DFT results

Calculations on RuCu [P-6m2] with PET-MAD-S 1.6 (machine-learned potential) yield a volume per atom of 13 Å³/atom.
With r2SCAN+U, we obtain for TlMoF4 [C2/c, #15] a volume per atom of 16 Å³/atom.
With r2SCAN meta-GGA, we obtain for Cs2NaYbBr6 double perovskite a volume per atom of 36 Å³/atom.
Calculations on Li2AuGa [F-43m, #216] with DFT-LDA yield a volume per atom of 14 Å³/atom. In experiments on it, the volume is 14.81 Å³/atom (diffraction).
With DFT (PBE), we obtain for CdZn2Te3 [C2221] a volume per atom of 32 Å³/atom.
Calculations on LuCrO3 [R-3, #148] with r2SCAN+U yield a volume per atom of 12 Å³/atom.
With DFT (PBE), we obtain for argutite (GeO2) (at 3 GPa) a volume per atom of 10 Å³/atom. Experiment gives GeO2 (P42/mnm) at ambient pressure a volume of 9.23 Å³/atom (diffraction).
Calculations on Li2ReO3 [R-3c, #167] with r2SCAN meta-GGA yield a volume per atom of 9 Å³/atom. In the lab, Li2ReO3 (R3c) shows a volume of 8.79 Å³/atom (diffraction).
With LAK, we obtain for AlBNAs [R3m, #160] (+1.6% equibiaxial strain in (10-10)) a volume per atom of 13 Å³/atom.
With r2SCAN meta-GGA, we obtain for CsTaO3 [P4/nmm, #129] a volume per atom of 19 Å³/atom.
Calculations on ZnInGaSe4 [I-4, #82] with HSEsol yield a volume per atom of 25 Å³/atom.
With HSE06+D3, we obtain for příbramite (CuSbSe2) [Pnma, #62] a volume per atom of 23 Å³/atom.